DFT results

Task: estimate the GW (G0W0 from PBEsol) result for rock-salt INa.
Answer: theoretical bandgap energy 5.72 eV
Experimentally, it has a band gap of 5.9 eV (at an uncertain temperature).

Task: estimate the DFT-PBEsol result for Cs2PdCl6 (cesium palladium chloride) (space group No. 225).
Answer: electron effective mass 0.87 m₀

Task: estimate the revPBE result for hcp Ag (space group No. 194).
Answer: frequency of the lowest Γ-point optical mode (negative values denote imaginary frequencies) 72.28 1/cm

Q: What does DFT (LDA) give for rhombohedral double perovskite Ba2BiO6Ta?
A: The theoretical minimum direct energy gap is 2.505 eV.
Measurements on Ba2BiO6Ta (R-3) find a band gap of 3.2 eV (film, 40 nm, optical absorption).